crystal  symmetry  case  method  calculated width of the largest electronic gap close to EF [eV]  calculated E_LUMO − E_HOMO [eV]  measured
Mg2CdZn3O6  P3m1  neutral Cd-on-Mg antisite (site 1 of 2), 36-atom cell  DFT (LDA)  0.500  0.500  -
CdI2-type hafnium disulfide  -  Cl-on-S substitution, doped with 25% chlorine  r2SCAN+D3(BJ)-ATM  0.827  0.000  undoped HfS2 (1T octahedral layered, P-3m1): band gap 1.96 eV
ordered MoS₀.₂₅Se₁.₇₅  P3m1, #156  Sb-on-Se substitution (site 4 of 7), substituted fraction x = 1/21  PBE+D3(BJ)  0.539  0.000  -
InGaAlN₃  P3m1, #156  -  hybrid DFT (HSE06)  1.594  1.594  -
Sn₂PtS₃Se₃  Cm, #8  neutral Pt vacancy, supercell of 36 atoms  rev-vdW-DF2  0.681  0.000  -
TlScS2  P63/mmc  neutral Tl vacancy, under +1% of biaxial strain in the (0001) plane, 32-atom cell  DFT (PBE)  0.960  0.000  undoped TlScS2 (P63/mmc): band gap 1.51 eV (optical)
4H-zinc sulfide  -  Ga-on-Zn substitution (site 1 of 2), substituted fraction x = 1/16  hybrid DFT (HSE06)  2.382  0.000  undoped ZnS (4H, P63mc): band gap 3.85 eV
ordered Mg₀.₅Zn₀.₅Te  P-4m2, #115  Sb-on-Te substitution, doped with 12.5% antimony  rSCAN  1.481  0.000  -